DFT results

- chalcopyrite CuInS2 (I-42d): PBE0 formation energy -0.65 eV/atom; vs lab value: formation enthalpy -221.7 kJ/mol, or -0.5744 eV/atom
- orthorhombic ScYGdSbO7 (Imma): r²SCAN formation energy -3.20 eV/atom
- tetragonal Ga2PtNiCo2Mn2 (P-4m2): r²SCAN formation energy -0.44 eV/atom
- monoclinic ferrous chloride (C2/m): r2SCAN+U+rVV10 formation energy -1.22 eV/atom; vs lab value: FeCl2 (R-3m): formation enthalpy -341.79 kJ/mol (298.15 K)
- tetragonal CdBeGeO4 (I-4): r2SCAN+D3(BJ) formation energy -2.06 eV/atom
- C6H3ClN2O5 (P21): r2SCAN+rVV10 formation energy -0.21 eV/atom
- orthorhombic TiTa2ZrB4 (Pmm2): r²SCAN formation energy -0.84 eV/atom
- monoclinic Ir2Ni (Cm): r²SCAN formation energy 0.06 eV/atom
- monoclinic In8Ni3La3 (C2/m): r²SCAN formation energy -0.45 eV/atom
- hexagonal YCsO2 (P63/mmc): r²SCAN formation energy -2.89 eV/atom
- K3Na3PbCl8 (R-3m): r2SCAN+rVV10 formation energy -2.04 eV/atom
- Lu2Ti2O7 (C2/m): r²SCAN formation energy -3.60 eV/atom
- kesterite Cu2ZnSnSe4 (I-4): r²SCAN formation energy -0.47 eV/atom; vs lab value: formation enthalpy -391.91 kJ/mol, or -0.50773 eV/atom (298 K, calorimetry from elements)
- tetragonal Ta54C (P4/mmm), NM calculation: r²SCAN formation energy -0.02 eV/atom
- orthorhombic NiCa (Cmcm): r²SCAN formation energy -0.07 eV/atom
- monoclinic Tb2OS2 (P21/c): r²SCAN formation energy -2.97 eV/atom